Computed values

- C$_{10}$H$_{6}$Cu$_{2}$N$_{4}$ in #15: r2SCAN+rVV10 Cu 3d PDOS per atom integrated over occupied states 9.6, band center ε_3d − E$_{VBM}$ of occupied Cu states -1.17 eV, C 2p PDOS per atom integrated over occupied states 2.6, band center ε_2p − E$_{VBM}$ of occupied C states -5.44 eV, N 2p PDOS per atom integrated over occupied states 3.5, band center ε_2p − E$_{VBM}$ of occupied N states -5.00 eV
- FeB3 in P21/m: PBEsol shear modulus of elasticity 218 GPa, Young's modulus (Y) 526 GPa
- Ta2CoAs in Amm2: r²SCAN absolute value of the spin moment μ$_{S}$ at the Co site (SOC included) 1.07 μB
- Np$_{3}$ScCs$_{4}$S$_{8}$ in #166: r2SCAN+rVV10 conduction-band density-of-states effective mass 0.47 m0, conduction-band effective DOS at 300 K 8e+18 cm^-3, energy difference from the first conduction band to the next with the same spin 0.01 eV, exchange splitting between the conduction band minima of the two spin channels 0.28 eV, hole mass 1.2 m0, m$_{dh}$* 1.6 m0
- Pu$_{3}$Ba$_{4}$LiO$_{12}$ in #12: r²SCAN absolute value of the spin moment μ$_{S}$ at the Pu site (SOC included) 2.50 μB, net μ$_{spin}$ (SOC) 2.85 μB per formula unit
- Mn$_{2}$Ba$_{2}$S$_{5}$ in #123: r²SCAN calculated band gap 0.00 eV
- BeMgGe$_{2}$P$_{4}$ in #82, (001) in-plane biaxial strain of -2.4%: HSE06 calculated minimum direct band gap 2.050 eV, E$_{strain}$ 9.622 meV per atom, mean in-plane stress (negative in compression) -3.368 GPa
- wolframite-type MgWO4 in P2/c, Mn substituting for Mg, 1 in 4: PBEsol total magnetic moment per cell 5 μB
- Ru$_{3}$HfB in #221: rev-vdW-DF2 lowest optical phonon frequency at Γ (imaginary shown as negative) 124.2 cm-1
- Ti$_{20}$CaBa$_{7}$O$_{36}$ in #1: r2SCAN+U V/N 12.4 Å3/atom
- InAlAs (In fraction 0.5)/AlAsSb (Sb fraction 0.3125) heterojunction grown on InP(001): HSE06+SOC barrier height for electrons going from In$_{0.5}$Al$_{0.5}$As to AlAs$_{0.6875}$Sb$_{0.3125}$ 0.274 eV, barrier height for holes going from In$_{0.5}$Al$_{0.5}$As to AlAs$_{0.6875}$Sb$_{0.3125}$ -0.180 eV, calculated band gap E$_{g}$ of In$_{0.5}$Al$_{0.5}$As 1.429 eV, calculated band gap E$_{g}$ of AlAs$_{0.6875}$Sb$_{0.3125}$ 1.523 eV
- Zn$_{4}$AuLa$_{5}$ in #123: r²SCAN La 5d partial density of states at the Fermi level per eV per La atom 1.31, La 4f partial density of states at the Fermi level per eV per La atom 0.13, Au 5d partial density of states at the Fermi level per eV per Au atom 0.076, Zn 3d partial density of states at the Fermi level per eV per Zn atom 0.018
- H2AlCl5 in P1: rev-vdW-DF2 V/N 22.7 Å3/atom
- SnBi$_{6}$Se$_{10}$ in #166: r2SCAN+rVV10 and r2SCAN electron Fröhlich coupling constant 0.514, polaron binding energy for electrons 9.3 meV, effective mass of the electron polaron 0.19 m0, hole–LO-phonon Fröhlich coupling α$_{h}$ 0.723, hole-polaron binding energy E$_{b}$ 13 meV, effective mass of the hole polaron 0.42 m0
- TiAg$_{2}$F$_{6}$ in #162, holes: HSE06+SOC (remark: The holes are so heavy that they may hop rather than move in bands, which the calculation assumes) Seebeck coefficient (1e+18 cm⁻³ doping, 300 K) 859 μV K⁻¹, Seebeck coefficient (1e+19 cm⁻³ doping, 300 K) 660 μV K⁻¹, Seebeck coefficient (1e+20 cm⁻³ doping, 300 K) 462 μV K⁻¹, Seebeck coefficient (1e+21 cm⁻³ doping, 300 K) 263 μV K⁻¹
- Ta10Nb in C2/m: r²SCAN elastic modulus c$_{11}$ 277 GPa, elastic modulus c$_{12}$ 166 GPa, elastic modulus c$_{13}$ 157 GPa, elastic modulus c$_{22}$ 272 GPa, elastic modulus c$_{23}$ 165 GPa, elastic modulus c$_{33}$ 277 GPa
- Pt$_{3}$NiMn in #63: r²SCAN V/N 14.1 Å3/atom
- HgCu$_{2}$GeTe$_{2}$SSe in #8, +2.4% strain applied along the [001] axis: PET-MAD-S 1.6 (machine-learned potential) (remark: without LO-TO splitting) highest phonon wavenumber at q = 0 (without LO–TO splitting) 288 cm-1
- SnCuSr in #187: r²SCAN main component V$_{zz}$ of the EFG tensor at Sr -1.45 ×10²¹ V/m², EFG asymmetry parameter η at the Sr site 0.00, abs(C$_{Q}$) for Sr 10.7 MHz, Sr NQR frequency ν$_{NQR}$ (highest line) 1.78 MHz, main component V$_{zz}$ of the EFG tensor at Cu 7.32 ×10²¹ V/m², EFG asymmetry parameter η at the Cu site 0.00
- BaSb2Se4 in P21/c, Sb vacancy, site 4e at 0.4 0.03 0.59, in the growth that favours it most: r2SCAN+rVV10 with HSE06 band edges E$_{form}$ (E$_{F}$ at midgap) 0.40 eV
- amorphous Ti0.9Al0.1O1.95 on monolayer MoS2: r2SCAN with hybrid band edges (remark: a learned potential made the glass; this method failed its lab check) hole injection barrier 2.288 eV
- SmLi$_{3}$Sb$_{2}$ in #164, iron substitutional on lithium (FeLi), 2d (1/3, 2/3, z) with z = 0.15, growth limit where the defect's ΔH$_{f}$ is lowest: r2SCAN with HSE06 band edges (remark: further charges may be stable) E$_{form}$ at the VBM (q = +2) 1.48 eV, E$_{form}$ at the VBM (q = +1) 0.95 eV, E$_{form}$ at the VBM (q = 0) 0.93 eV, E$_{form}$ at the VBM (q = -1) 1.27 eV
- α-Al$_{2}$O$_{3}$, phosphorus substitutional on aluminum (PAl): r2SCAN with HSE06 band edges (remark: further charges may be stable) E$_{ZPL}$ (hole capture, initial charge 0) 4.58 eV, Franck–Condon relaxation energy on hole trapping by the 0 charge state 1.65 eV, ⟨ħω⟩ (h⁺ capture, initial q = 0) 82 meV, lower bound on the Huang–Rhys factor S for hole capture in charge state 0 20.2, ΔE$_{b}$ (classical, nonradiative hole capture, q = 0) 1.31 eV, emission maximum assuming radiative hole capture by a center of charge 0 2.93 eV
- RhAgTl$_{2}$H$_{6}$ in #164: PBEsol (remark: without LO-TO splitting) highest phonon wavenumber at q = 0 (without LO–TO splitting) 1812 cm-1
- CoMo$_{8}$ in #139: SevenNet-0 (machine-learned potential) lowest optical phonon frequency at Γ (imaginary shown as negative) 80.40 cm-1
- ordered Ba$_{0.25}$Sr$_{0.75}$S in #194: LDA conduction-band effective mass 0.53 m0
- AmS2Cl2 in C2/m: r2SCAN+rVV10 m$_{e}$* along b 2.9 m0, effective electron mass at 14° to the a* axis 3.3 m0, conduction-band effective mass at 14° from the c axis 17 m0
- Pu2C3 in I-43d: r²SCAN V/N 14.2 Å3/atom; vs experiment: volume 13.46 Å³/atom (diffraction)
- In$_{3}$AgP$_{2}$Te$_{2}$ in #115, magnesium substitutional on indium (MgIn), 1d (0, 0, 0.5), growth limit minimizing the defect's ΔH$_{f}$: r2SCAN+rVV10 with HSE06 band edges E$_{form}$ at the VBM (q = 0) 0.82 eV, E$_{form}$ at the VBM (q = -1) 0.87 eV
- Fe$_{2}$Tc$_{3}$Si$_{3}$(0001) surface in #193: r²SCAN WF 4.30 eV
- Ag2MgSiTe4 in I-42m: an optimally tuned hybrid (PBE-based) tuned short-range Fock exchange fraction α 33.7 %, spread of the Wannier function used for tuning 3.18 Å²
- PdTlBr$_{3}$ in #15: r2SCAN+rVV10 mean Bader effective charge Q$_{B}$ of Tl 0.71 e, mean Bader effective charge Q$_{B}$ of Pd 0.47 e, mean Bader effective charge Q$_{B}$ of Br -0.40 e